Formula, Space group, System, Method, Result, measured
Ca2CdAsBi(100) surface, "Cmc2_1, orthorhombic", d_slab = 8.9 Å, HSE06, mean nearest-neighbour distance 2.818 Å; vertical distance between the film's topmost and bottommost nuclei 7.203 Å; smallest interatomic separation 2.672 Å, -
RuBr3, Pmmn, -, r²SCAN+rVV10, bandgap pressure coefficient α_P -63.1 meV/GPa; theoretical band gap volume deformation potential 1.03 eV; theoretical hydrostatic deformation potential of the lowest direct gap (dE/d ln V) 1.02 eV; bulk modulus 16.4 GPa, "bulk modulus = 14 GPa (beta, chain structure with Ru-Ru dimers, 300 K, high-pressure synchrotron powder XRD)"
Na2UN3, "C2/m, monoclinic", -, r²SCAN shifted to the HSE06 gap + spin-orbit coupling, theoretical absorption edge offset above E_g 0.02 eV; ideal PCE at 0.5 μm absorber thickness (direct transitions only) 26.7 %, -
Zr5Ga3, "P6_3/mcm, hexagonal", -, r²SCAN+rVV10, crystallographic density D_x 6.82 g/cm3; energy relative to competing phases 12 meV/atom; cohesion energy 5.47 eV atom⁻¹; DOS at the Fermi level 0.64 per eV per atom, -
Y2CBr2, R-3m, at 600 K, r²SCAN+rVV10, v_median of heat carriers along the axis of smallest κ 1.6 km/s; median lifetime of the phonons responsible for heat conduction along the hardest heat-flow direction 26 ps, -
LN, "C2/c, monoclinic", -, r²SCAN shifted to the HSE06 gap, direct absorption onset at α = 1 μm⁻¹ 5.25 eV; theoretical absorption edge offset above E_g 0.08 eV; direct absorption onset at α = 10 μm⁻¹ 5.52 eV; α at 589 nm (direct transitions only) 0.00 per μm; ideal PCE at 0.5 μm absorber thickness (direct transitions only) 0.0 %, -
InSnO2, "R-3m, rhombohedral", -, r2SCAN, In 5s contribution to N(E_F) in states per eV per In atom 0.013; In 5p contribution to N(E_F) in states per eV per In atom 0.007; Sn 5s contribution to N(E_F) in states per eV per Sn atom 0.12; Sn 5p contribution to N(E_F) in states per eV per Sn atom 0.24; O 2p contribution to N(E_F) in states per eV per O atom 0.033, -
VCoRuIr, "Pmmm, orthorhombic", -, r2SCAN, Fermi-level DOS including spin-orbit effects 0.90 per eV per atom; cohesive energy including spin-orbit coupling 5.69 eV atom⁻¹, -
SrGeTeO6, "P312, trigonal", -, r2SCAN, Ge 4s electron count per atom (filled states) 0.6; Ge 4s-band center vs. VBM (occupied states) -6.92 eV; Ge 4p electron count per atom (filled states) 0.9; Ge 4p-band center vs. VBM (occupied states) -3.88 eV; Te 5s electron count per atom (filled states) 0.7; Te 5s-band center vs. VBM (occupied states) -8.96 eV, -
Cu2GaTe3, "Imm2, orthorhombic", -, r2SCAN, heat of formation -0.26 eV atom⁻¹, -
YAg2F6, "C2/m, monoclinic", -, r2SCAN, μ_0M_s 0.083 T, -
BaMn2PAs(100) surface, "I4mm, tetragonal", d_slab = 5.7 Å, r2SCAN, magnetic moment 1.06 μ_B/atom, -
Ni2BiTe, "Pbcm, orthorhombic", -, r2SCAN, first-neighbor distance r(Ni–Te) 2.59 Å; first-neighbor distance r(Ni–Bi) 2.73 Å, -
NiPd3Ga2, "Ibam, orthorhombic", -, r2SCAN, N(E_F) 0.44 per eV per atom, -
W2MoTe4Se2, P-6m2, -, r²SCAN+rVV10, bandgap pressure coefficient α_P 50.5 meV/GPa; theoretical band gap volume deformation potential -1.60 eV; theoretical hydrostatic deformation potential of the lowest direct gap (dE/d ln V) -1.60 eV; bulk modulus 31.6 GPa, -
Sc6GaP2S3, "C2/m, monoclinic", -, r2SCAN, electric field gradient (EFG) V_zz at gallium nuclei 6.80 ×10²¹ V/m²; η of the EFG at Ga 0.55; absolute value of eQV_zz/h at the gallium nucleus 28.1 MHz; highest zero-field quadrupole resonance frequency of the Ga nuclei 14.7 MHz; electric field gradient (EFG) V_zz at phosphorus nuclei -0.29 ×10²¹ V/m²; η of the EFG at P 0.86, -